| Compound | Space group | Functional | Remark | Result | experiment |
|---|---|---|---|---|---|
| interface between Ag (001) and ZrO2 (111) (baddeleyite structure) | - | r2SCAN+rVV10 | this method failed a lab check: a work of adhesion's change between two substrates | ideal work of separation (W_sep) 0.710 J/m2; work of adhesion (capped at twice the metal surface energy) 0.706 J/m2; wetting angle θ 117 degrees | Ag on ZrO2: work of adhesion 0.43 J/m² (liquid metal) |
| hexagonal In3Cu2La3 | P-62m, No. 189 | r²SCAN | - | abs. cross section per particle volume (small sphere in water, 400–700 nm) 20 μm²/μm³; abs. cross section per particle volume (small sphere in water, 700–1350 nm) 4.7 μm²/μm³ | - |
| 4H-metallic silver | - | r²SCAN | metallic, and in good metals electrons carry most of the heat | electronic contribution to the thermal conductivity at 300 K (Wiedemann–Franz law) 380 W m-1 K-1; K/μ 3.83; longitudinal elastic wave velocity (vl) 3.67 km s⁻¹; transverse wave speed cT 1.61 km s⁻¹; Debye-averaged speed of sound 1.82 km s⁻¹; ΘD 210 K; minimum lattice contribution to the thermal conductivity 0.57 W m-1 K-1 | Ag (Fm-3m): longitudinal speed of sound 3.7 km/s, transverse speed of sound 1.677 km/s (298 K), mean speed of sound 1.817 km/s (Debye average of CRC Handbook measured speeds); Ag (phase not stated): Debye temperature 220 K (100 to 300 K, calorimetric, chosen to fit specific heat at 100-300 K) |
| L10 FePt | P4/mmm | r2SCAN+rVV10 | - | net magnetization 1.77 μB/atom | net moment 1.7 μB/atom |
| cubic PbS (100)/orthorhombic Pb2OClF (010) junction | - | r2SCAN+rVV10 with HSE06 band edges | - | hole barrier from PbS into Pb2OClF 2.72 eV | - |
| orthorhombic Ga6Au2Pt | Immm, No. 71 | r²SCAN | - | single-crystal elastic constant C44 25.4 GPa; single-crystal elastic constant C55 11.8 GPa; single-crystal elastic constant C66 27.6 GPa | - |
| orthorhombic Na2Al2Si3O10·2H2O | Fdd2, No. 43 | r²SCAN | - | αe 2.56; electron polaron binding energy Ep 191 meV; electron polaron mass 0.87 m0; average energy of the polar longitudinal-optic modes 72 meV | - |
| rhombohedral SbLaO3 | R3m, No. 160 | r²SCAN | - | bulk modulus B0 52 GPa | - |